Calculated properties

r2SCAN meta-GGA gives hexagonal Ta2N in #162 (remark: metallic, and in good metals electrons carry most of the heat) an electronic thermal conductivity by Wiedemann Franz at 300 K of 25 W/(m K), a bulk over shear modulus of 1.86, a longitudinal sound speed of 5.76 km/s, a transverse sound speed of 3.22 km/s, a mean sound speed of 3.59 km/s, a Debye temperature of 451 K and a minimum lattice thermal conductivity of 1.2 W/(m K). In experiments on Ta2N (phase not stated), the Debye temperature is 231 K. r2SCAN meta-GGA gives tetragonal GeP in I4mm (remark: metallic, and in good metals electrons carry most of the heat) an electronic thermal conductivity by Wiedemann Franz at 300 K of 110 W/(m K), a bulk over shear modulus of 1.46, a longitudinal sound speed of 5.83 km/s, a transverse sound speed of 3.49 km/s, a mean sound speed of 3.86 km/s, a Debye temperature of 439 K and a minimum lattice thermal conductivity of 1.0 W/(m K). r2SCAN meta-GGA gives Y3Zn11 in Immm (remark: metallic, and in good metals electrons carry most of the heat) an electronic thermal conductivity by Wiedemann Franz at 300 K of 24 W/(m K), a bulk over shear modulus of 2.07, a longitudinal sound speed of 4.55 km/s, a transverse sound speed of 2.47 km/s, a mean sound speed of 2.75 km/s, a Debye temperature of 316 K and a minimum lattice thermal conductivity of 0.79 W/(m K). r2SCAN meta-GGA predicts that Sn2AuIr in #164 (remark: metallic, and in good metals electrons carry most of the heat) has an electronic thermal conductivity by Wiedemann Franz at 300 K of 56 W/(m K), a bulk over shear modulus of 3.03, a longitudinal sound speed of 3.78 km/s, a transverse sound speed of 1.81 km/s, a mean sound speed of 2.03 km/s, a Debye temperature of 219 K and a minimum lattice thermal conductivity of 0.54 W/(m K). r2SCAN meta-GGA predicts that Zr2Si in #140 (evaluated at temperature T = 300 K) (remark: metallic, and in good metals electrons carry most of the heat; the lattice part leaves out scattering by electrons, so may be too high) has an electronic thermal conductivity by Wiedemann Franz at 300 K of 36 W/(m K), a lattice thermal conductivity (a) of 32 W/(m K), a lattice thermal conductivity (b) of 32 W/(m K) and a lattice thermal conductivity (c) of 35 W/(m K). r2SCAN meta-GGA predicts that Al3Zr3C in #227 (remark: metallic, and in good metals electrons carry most of the heat) has an electronic thermal conductivity by Wiedemann Franz at 300 K (PBEsol) of 5.1 W/(m K), a bulk over shear modulus of 1.60, a longitudinal sound speed of 6.94 km/s, a transverse sound speed of 4.06 km/s, a mean sound speed of 4.50 km/s, a Debye temperature of 521 K and a minimum lattice thermal conductivity of 1.3 W/(m K). r2SCAN+rVV10 predicts that PtBaSb in #187 (remark: metallic, and in good metals electrons carry most of the heat) has an electronic thermal conductivity by Wiedemann Franz at 300 K (r2SCAN) of 17 W/(m K), a bulk over shear modulus of 2.66, a longitudinal sound speed of 3.43 km/s, a transverse sound speed of 1.72 km/s, a mean sound speed of 1.92 km/s, a Debye temperature of 186 K and a minimum lattice thermal conductivity of 0.40 W/(m K). In the lab, it shows a Debye temperature of 186 K (single crystal, calorimetric, low-temperature specific heat). r2SCAN meta-GGA predicts that Ni2YGeP in #107 (remark: metallic, and in good metals electrons carry most of the heat) has an electronic thermal conductivity by Wiedemann Franz at 300 K of 44 W/(m K), a bulk over shear modulus of 1.90, a longitudinal sound speed of 5.90 km/s, a transverse sound speed of 3.28 km/s, a mean sound speed of 3.65 km/s, a Debye temperature of 442 K and a minimum lattice thermal conductivity of 1.1 W/(m K). r2SCAN meta-GGA predicts that CsCl-type RhSm (remark: metallic, and in good metals electrons carry most of the heat) has an electronic thermal conductivity by Wiedemann Franz at 300 K of 50 W/(m K), a bulk over shear modulus of 4.65, a longitudinal sound speed of 3.76 km/s, a transverse sound speed of 1.54 km/s, a mean sound speed of 1.74 km/s, a Debye temperature of 188 K and a minimum lattice thermal conductivity of 0.50 W/(m K). r2SCAN meta-GGA predicts that NiMoTi2 in #123 (remark: metallic, and in good metals electrons carry most of the heat) has an electronic thermal conductivity by Wiedemann Franz at 300 K of 25 W/(m K), a bulk over shear modulus of 3.72, a longitudinal sound speed of 5.70 km/s, a transverse sound speed of 2.54 km/s, a mean sound speed of 2.86 km/s, a Debye temperature of 349 K and a minimum lattice thermal conductivity of 1.0 W/(m K). r2SCAN meta-GGA gives BaLaZn2Si2 in P-3m1 (remark: metallic, and in good metals electrons carry most of the heat) an electronic thermal conductivity by Wiedemann Franz at 300 K of 8.2 W/(m K), a bulk over shear modulus of 1.37, a longitudinal sound speed of 4.86 km/s, a transverse sound speed of 2.95 km/s, a mean sound speed of 3.26 km/s, a Debye temperature of 334 K and a minimum lattice thermal conductivity of 0.71 W/(m K). r2SCAN meta-GGA predicts that Ti2CaN3 in #71 (remark: metallic, and in good metals electrons carry most of the heat) has an electronic thermal conductivity by Wiedemann Franz at 300 K of 15 W/(m K), a bulk over shear modulus of 1.76, a longitudinal sound speed of 8.74 km/s, a transverse sound speed of 4.97 km/s, a mean sound speed of 5.53 km/s, a Debye temperature of 722 K and a minimum lattice thermal conductivity of 2.0 W/(m K).